Rb2CdSnO4 (I-4) by HSE06 with spin-orbit coupling where it matters, at 300 K -> density-of-states mass of the holes in HSE06 2.40 mₑ
CdO2Sr (Pnma, No. 62), neutral Cd vacancy, Cd-rich by r²SCAN -> formation energy 3.98 eV
In5La3Rh (P-62m, No. 189) by r²SCAN -> interband ε2 (3 eV) 14, interband ε2 (5 eV) 8.2
Ge2Rh8Sn (Immm, No. 71) by r²SCAN -> states at the Fermi level 0.85 per eV per atom
O6Os2Ru (Pbcn, No. 60), (110) surface by r²SCAN -> work function 4.67 eV
Al(100) [Fm-3m]/SiS2(010) [Ibam] stack by r²SCAN+rVV10 (remark: this method failed a lab check: work of separation) -> work of separation 0.232 J/m²
Br3Cs8I3O (R-3m, No. 166) by r²SCAN+rVV10 -> quadrupole coupling size (I) 55.7 MHz, highest NQR line (I) 16.3 MHz, field gradient Vzz (Br) 1.62 ×10²¹ V/m², field gradient's asymmetry (Br) 0.13, quadrupole coupling size (Br) 12.1 MHz, highest NQR line (Br) 6.06 MHz
BiIn2La (P4/mmm, No. 123) by r²SCAN -> net magnetic moment 0.00 μB/atom
AgSr2Zn (Amm2, No. 38) by r²SCAN -> interband ε2 (3 eV) 3.9, interband ε2 (5 eV) 2.4
AgSc5Te8 (F-43m, No. 216) by r²SCAN+rVV10 -> mean phonon frequency (Ag) 88 cm-1, mean phonon frequency (Sc) 186 cm-1, mean phonon frequency (Te) 98 cm-1
HfSi2W2Zr (Amm2, No. 38) by r²SCAN -> density of states within about 0.2 eV of the Fermi level 0.457 states/eV per atom
cubic thallium monoiodide by PBE0 -> volume 38.6 Å³/atom; vs observed: volume = 36.99 Å³/atom (diffraction)
Ag6CaPd6 (Immm, No. 71) by r²SCAN -> width of hyperbolic range 0.00 eV, mean interband ε2 from 800 to 2500 nm 33
Pb2ZnCl6 (C2/c) by r²SCAN+rVV10 -> energy above hull 49 meV/atom, cohesive energy 3.15 eV/atom, density 4.81 g/cm³, formation energy with spin-orbit coupling -1.330 eV/atom
BiMg4Pd7 (P4/nmm, No. 129), (001) surface by GGA-PBEsol -> work function 3.68 eV
Zn3ScGaO6 (R3m), at 600 K by r²SCAN -> cubic forces at classical thermal displacements percent of harmonic 26, four phonon percent of heat carrying phonons scattering 14, tunnelling percent of conductivity 5
Li2O3Ta (Fddd, No. 70) by r²SCAN -> rms displacement along one axis at 298 K (Li) 0.145 Å, rms displacement along one axis at 298 K (Ta) 0.058 Å, rms displacement along one axis at 298 K (O) 0.078 Å
Cr2Fe3O6 (P-1, No. 2) by r²SCAN+U -> volume 10.4 Å³/atom
Br6Ga2Zr (P21/c, No. 14) by HSE -> calculated band gap 2.81 eV
Co4Ho5Si14 (P21/c, No. 14) by r²SCAN -> mean Bader charge (Ho) 1.54 e, mean Bader charge (Co) -0.65 e, mean Bader charge (Si) -0.36 e
Zn4SSe2Te (Amm2) by PET-OMAD-S (machine-learned potential) -> formation energy -0.61 eV/atom
LiO8Ta3 (Pmma, No. 51) by r²SCAN -> energy above hull 33 meV/atom, cohesive energy 7.02 eV/atom, density 7.63 g/cm³, formation energy with spin-orbit coupling -3.002 eV/atom
AgCa4Cu3 (Pmm2, No. 25) by r²SCAN -> states at the Fermi level per eV per atom of its element (Ca 3d) 0.50, states at the Fermi level per eV per atom of its element (Cu 3d) 0.055, states at the Fermi level per eV per atom of its element (Ag 4d) 0.031
AuFeSb4 (P2/m, No. 10), +3% biaxial strain in the (001) plane, other dimensions held by r²SCAN -> mean distance to the nearest neighbour 2.581 Å, shortest distance from Fe to its first shell of neighbours 2.474 Å, longest distance from Fe to its first shell of neighbours 2.612 Å
CrGe2Ti8 (Immm, No. 71) by r²SCAN -> largest spin moment within a sphere 0.81 μB
Sr2MgAu (Amm2) by r²SCAN -> calculated band gap 0.00 eV
CaMg14MnO16 (P4/mmm, No. 123) by r²SCAN+U -> hole mass (along c) 1.2 m_e
AgP3Se6 (C2, No. 5) by HSE06 + SOC -> undoped Seebeck coefficient (best conducting, 900 K) 111 μV/K, undoped Seebeck coefficient (second, 900 K) -53 μV/K, undoped Seebeck coefficient (third, 900 K) -24 μV/K
V6FeGa (Amm2) by r²SCAN -> net magnetic moment 0.01 μB/atom
CuNSc2 (P4/mmm, No. 123) by r²SCAN -> net magnetic moment 0.00 μB/atom
SrO2 (I4/mmm) by HSE -> calculated least direct gap 4.67 eV, calculated band gap with spin-orbit coupling 4.65 eV
Au3Ni3Sn2 (Pm, No. 6), -0.8% biaxial strain in the (001) plane by rSCAN -> density of states within about 0.2 eV of the Fermi level 0.489 states/eV per atom